Q: What does r2SCAN+rVV10 shifted to the HSE06 gap give for C₁₈H₁₆ (P2₁/c, No. 14)?
A: The b-axis refractive index at 589 nm is 1.66, the real part of the refractive index at 589 nm with the electric field 40° off the a axis is 1.85 and the n (λ = 589 nm, E at 45° to c) is 4.36.

Q: What does r2SCAN+rVV10 shifted to the HSE06 gap give for Br₈Li₂PaRb (C2/m, No. 12)?
A: The n (λ = 589 nm, E at 45° to c) is 1.78, the real part of the refractive index at 589 nm with the electric field 13° off the a axis is 1.82 and the b-axis refractive index at 589 nm is 1.85.

Task: estimate the r2SCAN shifted to the HSE06 gap result for Ba₃Ga₂N₄ (Pnna, No. 52).
Answer: refractive index n along [100] at λ = 589 nm 2.57, b-axis refractive index at 589 nm 2.65 and real part of the refractive index for E ∥ c at 589 nm 2.60

Task: estimate the r2SCAN+U shifted to the HSE06 gap result for FeO₄Ru (P2₁/c, No. 14).
Answer: b-axis refractive index at 589 nm 3.61, real part of the refractive index at 589 nm with the electric field 42° off the a axis 3.49 and n (λ = 589 nm, E at 19° to c) 3.83

Q: What does r2SCAN+rVV10 shifted to the HSE06 gap give for Tl3Ca2PaS6 (C2/m)?
A: The refractive index n along [100] at λ = 589 nm is 2.64, the b-axis refractive index at 589 nm is 2.65 and the n(589 nm, E ⊥ ab) is 2.78.

Task: estimate the r2SCAN+U shifted to the HSE06 gap result for CeMnO₆Pb₂ (C2/m, No. 12).
Answer: real part of the refractive index for E ∥ c at 589 nm 2.70, b-axis refractive index at 589 nm 2.71 and index of refraction for 589 nm light polarized perpendicular to the bc-plane 2.85

Task: estimate the r2SCAN shifted to the HSE06 gap result for Na2Ra2UO2S4 (P-1).
Answer: real part of the refractive index at 589 nm with the electric field 24° off the a axis 2.08, n (λ = 589 nm, E at 41° to c) 2.30 and RI at 589 nm (vibration direction 52° from b) 2.38

Q: What does r2SCAN+rVV10 shifted to the HSE06 gap give for Cs2K2SI2 (I4/mmm)?
A: The refractive index for 589 nm light polarised normal to the c axis is 1.75 and the real part of the refractive index for E ∥ c at 589 nm is 1.82.

Q: What does r2SCAN shifted to the HSE06 gap give for Na2Ni3Se4 (Fmmm)?
A: The refractive index n along [100] at λ = 589 nm is 3.77, the b-axis refractive index at 589 nm is 3.60 and the real part of the refractive index for E ∥ c at 589 nm is 3.82.

Q: What does r2SCAN+U shifted to the HSE06 gap give for Cl₆Li₃Mn (P2₁/c, No. 14)?
A: The n (λ = 589 nm, E at 54° to c) is 1.78, the b-axis refractive index at 589 nm is 2.11 and the real part of the refractive index at 589 nm with the electric field 25° off the a axis is 2.17.

Q: What does r2SCAN+rVV10 shifted to the HSE06 gap give for KPmTe₄ (P4/nbm, No. 125)?
A: The refractive index for 589 nm light polarised normal to the c axis is 4.71 and the real part of the refractive index for E ∥ c at 589 nm is 2.65.

Task: estimate the r2SCAN shifted to the HSE06 gap result for AsLaP₄ (P2₁/m, No. 11).
Answer: real part of the refractive index for E ∥ c at 589 nm 3.47, index of refraction for 589 nm light polarized perpendicular to the bc-plane 3.84 and b-axis refractive index at 589 nm 3.86

Q: What does r2SCAN shifted to the HSE06 gap give for BiCo₂SbTi₂ (Pm, No. 6)?
A: The real part of the refractive index for E ∥ c at 589 nm is 8.09, the index of refraction for 589 nm light polarized perpendicular to the bc-plane is 8.13 and the b-axis refractive index at 589 nm is 8.21.

Q: What does r2SCAN shifted to the HSE06 gap give for TlAc(BO3)2 (C2/c)?
A: The n (λ = 589 nm, E at 13° to c) is 1.88, the b-axis refractive index at 589 nm is 1.99 and the real part of the refractive index at 589 nm with the electric field 30° off the a axis is 2.02.

Q: What does r2SCAN+U shifted to the HSE06 gap give for Cl₆GaNaU (P3̄1c, No. 163)?
A: The refractive index for 589 nm light polarised normal to the c axis is 1.83 and the real part of the refractive index for E ∥ c at 589 nm is 1.82.

Q: What does r2SCAN shifted to the HSE06 gap give for NaTlTiF6 (P312)?
A: The refractive index for 589 nm light polarised normal to the c axis is 1.59 and the real part of the refractive index for E ∥ c at 589 nm is 1.60.

Task: estimate the r2SCAN+rVV10 shifted to the HSE06 gap result for AlBa₃Sb₃ (Cmce, No. 64).
Answer: refractive index n along [100] at λ = 589 nm 3.51, b-axis refractive index at 589 nm 3.55 and real part of the refractive index for E ∥ c at 589 nm 3.54

Q: What does r2SCAN+rVV10 shifted to the HSE06 gap give for C₁₃H₈N₂O₅ (P1̄, No. 2)?
A: The real part of the refractive index at 589 nm with the electric field 39° off the a axis is 1.60, the RI at 589 nm (vibration direction 32° from b) is 2.02 and the n (λ = 589 nm, E at 46° to c) is 2.10.

Q: What does r2SCAN shifted to the HSE06 gap give for Ta2RuPdSn2 (I-42d)?
A: The refractive index for 589 nm light polarised normal to the c axis is 6.49 and the real part of the refractive index for E ∥ c at 589 nm is 6.28.

In experiments on Er2SiO5 (C2/c), the refractive index is 1.825 (at 589 nm, greatest principal value).
Q: What does r2SCAN shifted to the HSE06 gap give for X2-Er2SiO5 (C2/c)?
A: The b-axis refractive index at 589 nm is 1.78, the index of refraction for 589 nm light polarized perpendicular to the bc-plane is 1.79 and the real part of the refractive index for E ∥ c at 589 nm is 1.81.

Task: estimate the r2SCAN+rVV10 shifted to the HSE06 gap result for C14H14CdCl2N2O (P-1).
Answer: real part of the refractive index at 589 nm with the electric field 26° off the a axis 1.61, n (λ = 589 nm, E at 45° to c) 1.91 and RI at 589 nm (vibration direction 38° from b) 2.46

Q: What does r2SCAN+rVV10 shifted to the HSE06 gap give for HgMnSe₂ (P3m1, No. 156)?
A: The refractive index for 589 nm light polarised normal to the c axis is 3.40 and the real part of the refractive index for E ∥ c at 589 nm is 2.58.

Task: estimate the r2SCAN shifted to the HSE06 gap result for Na2IrTeO6 (R3).
Answer: refractive index for 589 nm light polarised normal to the c axis 2.24 and real part of the refractive index for E ∥ c at 589 nm 1.82

Q: What does r2SCAN+U shifted to the HSE06 gap give for CrO₂₄P₆Ti₃V₂ (R3, No. 146)?
A: The refractive index for 589 nm light polarised normal to the c axis is 1.96 and the real part of the refractive index for E ∥ c at 589 nm is 1.90.

Q: What does r2SCAN+rVV10 shifted to the HSE06 gap give for Ca₄SeTe₃ (Cmmm, No. 65)?
A: The refractive index n along [100] at λ = 589 nm is 2.57, the b-axis refractive index at 589 nm is 2.56 and the real part of the refractive index for E ∥ c at 589 nm is 2.57.

Task: estimate the r2SCAN+rVV10 shifted to the HSE06 gap result for Er₃PuRb₃S₈ (R3̄m, No. 166).
Answer: refractive index for 589 nm light polarised normal to the c axis 2.45 and real part of the refractive index for E ∥ c at 589 nm 2.10

Task: estimate the r2SCAN+U shifted to the HSE06 gap result for FeIrO₆Tl (P312, No. 149).
Answer: refractive index for 589 nm light polarised normal to the c axis 2.67 and real part of the refractive index for E ∥ c at 589 nm 2.66

Task: estimate the r2SCAN+U shifted to the HSE06 gap result for Cd₂Mn₃O₈ (C2/m, No. 12).
Answer: n(589 nm) nearly ⊥ bc 2.36, b-axis refractive index at 589 nm 2.52 and n (λ = 589 nm, E at 6° to c) 2.53

Task: estimate the r2SCAN shifted to the HSE06 gap result for La₃NiS₇Si (P1, No. 1).
Answer: RI at 589 nm (vibration direction 56° from b) 2.53, n (λ = 589 nm, E at 31° to c) 2.55 and real part of the refractive index at 589 nm with the electric field 16° off the a axis 2.70

Q: What does r2SCAN shifted to the HSE06 gap give for CaH₆KN₃ (P2₁/c, No. 14)?
A: The b-axis refractive index at 589 nm is 1.63, the index of refraction for 589 nm light polarized perpendicular to the bc-plane is 1.63 and the real part of the refractive index for E ∥ c at 589 nm is 1.71.

Q: What does r2SCAN+rVV10 shifted to the HSE06 gap give for Cl₆K₃NaTl₂ (C2/m, No. 12)?
A: The 589 nm index of refraction with vibration direction nearly normal to (001) is 1.78, the b-axis refractive index at 589 nm is 1.79 and the real part of the refractive index at 589 nm with the electric field 7° off the a axis is 1.79.

In experiments on LiNiPO4 (Pnma), the refractive index is 1.698 (single crystal, at 632.8 nm, least principal value, Brewster angle) and the refractive index is 1.709 (single crystal, at 632.8 nm, middle principal value, Brewster angle).
Task: estimate the r2SCAN+U shifted to the HSE06 gap result for LiNiPO4 (Pnma).
Answer: refractive index n along [100] at λ = 589 nm 1.73, b-axis refractive index at 589 nm 1.71 and real part of the refractive index for E ∥ c at 589 nm 1.74